* Mn₃AsPo₂ (I4/mmm): r²SCAN+rVV10 bulk modulus 23 GPa
* Y₅Si₂B₈ (P4/mbm): r²SCAN elongation of the equilibrium shape 1, flatness of the equilibrium shape 1.235, share of the equilibrium shape on its main form of face 50 %, mean surface energy of the equilibrium shape 1.64 J/m², formation energy of a 5 nm particle -0.560 eV per atom, sphericity of the equilibrium shape 0.94
* cesium hexafluoroantimonate (R3̄), oxygen-on-fluorine substitution (OF): r²SCAN with HSE06 band edges zero phonon line (hole capture at charge -1) 5.13 eV, relaxation energy (hole capture at charge -1) 1.49 eV, mean phonon energy (hole capture at charge -1) 57 meV, lower bound on the Huang Rhys factor (hole capture at charge -1) 26.3, classical barrier to nonradiative capture (hole capture at charge -1) 2.21 eV, emission peak if radiative (hole capture at charge -1) 3.63 eV
* silica (I4̄3m), at 300 K: r²SCAN frequency below which heat is carried in 100 nm grains (50%) 168 cm-1, frequency below which heat is carried in 100 nm grains (90%) 504 cm-1
* NbTeF2 (P-1): r²SCAN+rVV10 net moment 0.00 μB per atom
* strontium selenite (Pnma), p-type conduction: r²SCAN+SOC highest power factor over relaxation time (300 K) 19 ×10¹⁰ W/(m K² s), highest power factor over relaxation time (600 K) 32 ×10¹⁰ W/(m K² s), highest power factor over relaxation time (900 K) 37 ×10¹⁰ W/(m K² s)
* BaSi₂O₂N₂ (Pbcn), fluorine-on-oxygen substitution (FO), in the growth that favours it most: r²SCAN with HSE06 band edges (remark: further charges may be stable) formation energy with Fermi level at valence band top (charge +1) -2.31 eV, formation energy with Fermi level at valence band top (charge -1) 6.38 eV
* calcium cobalt iron fluoride CaCoFeF₆ (P4₂nm): r²SCAN+U electron density of states mass 39 m_e, effective density of conduction states at 300 K 6e+21 per cm³, distance to the next conduction band of its spin 0.00 eV, distance to the conduction bottom of the other spin 0.66 eV, hole density of states mass 17 m_e, effective density of valence states at 300 K 1.8e+21 per cm³
* Sc2TiO (P63/mmc), on the lattice of Sc2ZrO: HSE calculated band gap 0.00 eV
* CdZnTe₂ (001) [zincblende (100)] on ZnTe (100), fit 2: r²SCAN+rVV10 work of separation 1.63 J/m², shortest distance across 2.63 Å, interface dipole -0.02 eV
* HfV2 (P63/mmc): r²SCAN states at the Fermi level per eV per atom of its element (Hf 5d) 1.29, states at the Fermi level per eV per atom of its element (V 3d) 1.21
* PtIn₆Ge₂O₉ (Fm3̄m): r²SCAN energy above hull 0.0 meV/atom, cohesive energy 4.59 eV/atom, density 7.56 g/cm³, formation energy with spin-orbit coupling -1.621 eV/atom
* Pd (111)–1L-GeSe interface: r²SCAN+rVV10 (remark: the sheet didn't stay whole) unrelaxed work of separation 2.33 J/m², work function of the contact 5.32 eV, change of vacuum level on adding the sheet -1.02 eV
* TbCdSn₂ intermetallic (P4/mmm): r²SCAN, with the LDA for the positron positron lifetime in the perfect crystal 177 ps
* CaIn (I4/mmm): r²SCAN reflectance (450 nm) 56 %, reflectance (550 nm) 58 %, reflectance (633 nm) 62 %, reflectance (650 nm) 62 %
* La₄BiAsSe₂ (P2/m): r²SCAN+rVV10 states at the Fermi level per eV per atom of its element (Se 4p) 0.052
* strontium calcium germanide SrCa₃Ge₂ (Pmc2₁), at 300 K: r²SCAN frequency below which heat is carried (50%) 44 cm-1, frequency below which heat is carried (90%) 122 cm-1
* manganese molybdenum nitride MnMoN₂ (Pbcm): r²SCAN net moment 0.00 μB per atom
* lanthanum zinc silicide La₁₀ZnSi₅ (Fmm2): r²SCAN magnetisation 0.027 T, spin polarisation at Fermi level 41 %
* Ru2Cl5I (Amm2), Mn substituting for Ru, 1 in 8: r²SCAN+rVV10 density of states within about 0.4 eV of the Fermi level 0.572 states/eV per atom, spin polarisation near the Fermi level 35.27 %, largest spin moment on one atom 4.133 μB
* rhodium boride Rh₃B₂ (R3̄c): r²SCAN states at the Fermi level per eV per atom of its element (Rh 4d) 0.52, states at the Fermi level per eV per atom of its element (B 2p) 0.11
* thorium nickel germanide Th₄NiGe₈ (Pmm2), (100)-oriented surface, no spin: r²SCAN surface energy 1.06 J/m²
* silver gold oxide Ag₃AuO₂ (R3̄m): r²SCAN elastic constant (C11) 99.7 GPa, elastic constant (C12) 99.2 GPa, elastic constant (C13) 70.3 GPa, elastic constant (C33) 72.7 GPa, elastic constant (C44) 3.9 GPa, elastic constant (C14) -1.2 GPa
* PtCu₃Zn₆ intermetallic (P2₁/m): r²SCAN electrons per atom (filled shells, Pt 5d) 9.4, band centre from the Fermi level (filled shells, Pt 5d) -3.59 eV, electrons per atom (filled shells, Cu 3d) 9.8, band centre from the Fermi level (filled shells, Cu 3d) -3.41 eV, electrons per atom (filled shells, Zn 3d) 10, band centre from the Fermi level (filled shells, Zn 3d) -7.82 eV
* CaMgGe2O6 (C2/c), Li on Mg's site: r²SCAN with HSE06 band edges transition level below conduction band (+3/+2) 4.95 eV, transition level above valence band (0/-1) 1.52 eV, transition level below conduction band (0/-1) 3.65 eV
* orthorhombic lanthanum manganite: HSE calculated least direct gap 2.99 eV, density 6.52 g/cm³ [observed: density 6.84 g/cm³]
* RbKSr2Sb2 (P4mm): HSE calculated band gap 1.73 eV
* NdHBr₂ (P6₃/mmc): r²SCAN+rVV10 bulk modulus 28 GPa
* Ca2Ga3 (Immm), (211) surface: r²SCAN surface energy 0.71 J/m²
* Pt2RhSn (P4/mmm): r²SCAN superconducting gap 0.038 meV, London penetration depth 70 nm, coherence length 1300 nm, Sommerfeld coefficient with phonon enhancement 9.0 mJ/(K² mol of formula units), states of both spins at Fermi level 0.68 per eV per atom, plasma energy 3.4 eV
* Hg₃Mg₆Se₄S₂Te₃ (Cm): r²SCAN+D3(BJ) mean electron mass 0.13 electron masses
* barium manganese phosphide BaMn₂P₂ (I4/mmm): r²SCAN, at 300 K with vibrations volume 21.6 Å³ per atom [observed: volume 21.29 Å³/atom (diffraction)]